First-principles data

Task: estimate the HSE result for NH4PO2N2H4 in P21/c.
Answer: theoretical min. direct gap 6.35 eV and theoretical band gap including spin-orbit coupling 6.35 eV

Task: estimate the HSE result for Rb2Pb2O3 in I2_13.
Answer: theoretical min. direct gap 2.52 eV and theoretical band gap including spin-orbit coupling 1.83 eV

Q: What does HSE give for SrCoF4 in I4_1/a?
A: The theoretical min. direct gap is 5.66 eV.

Q: What does r2SCAN+U give for K2CrF5 in C2/c?
A: The theoretical min. direct gap is 3.51 eV.

Q: What does HSE give for RbTlCdSe3 in C2?
A: The theoretical min. direct gap is 1.63 eV.

Task: estimate the HSE result for Cu(NO3)2·6H2O in P-1.
Answer: theoretical min. direct gap 4.53 eV

Q: What does HSE give for HfGeTe4 in Cmc2_1?
A: The theoretical min. direct gap is 0.87 eV and the theoretical band gap including spin-orbit coupling is 0.65 eV.
Experiment gives it an optical gap of 0.6 eV (assuming an indirect gap, at room temperature, from a Tauc plot of absorption).

Task: estimate the HSE result for Na2MgGeTe4 in I-4.
Answer: theoretical min. direct gap 2.18 eV

Task: estimate the HSE result for TlNdTe2 in R-3m (remark: 4f levels left out).
Answer: theoretical min. direct gap 1.80 eV, theoretical band gap including spin-orbit coupling 0.82 eV and theoretical lowest direct bandgap including spin-orbit interaction 1.63 eV

Q: What does HSE give for SrZr3N3S2F in Amm2?
A: The theoretical min. direct gap is 2.19 eV and the theoretical band gap including spin-orbit coupling is 2.16 eV.

Task: estimate the r²SCAN result for Ga2Al4O9 in P-3c1.
Answer: theoretical min. direct gap 5.62 eV

Q: What does r2SCAN+rVV10 give for Ge2SiAs3 in C2/m?
A: The theoretical min. direct gap is 0.72 eV.

Task: estimate the HSE result for BaAu2O2 in I41/amd.
Answer: theoretical min. direct gap 2.62 eV, theoretical band gap including spin-orbit coupling 2.08 eV and theoretical lowest direct bandgap including spin-orbit interaction 2.08 eV

Task: estimate the r²SCAN result for TaVO5 in P4/n.
Answer: theoretical min. direct gap 2.42 eV and theoretical band gap including spin-orbit coupling 2.30 eV

Q: What does HSE give for MgNiBO4 in Pnma?
A: The theoretical min. direct gap is 2.32 eV, the density ρ is 4.24 g/cm3 and the formation energy ΔEcp relative to the most competing phases is 7 meV atom⁻¹.

Q: What does HSE give for Ag2MnF8 in C2/m?
A: The theoretical min. direct gap is 2.55 eV.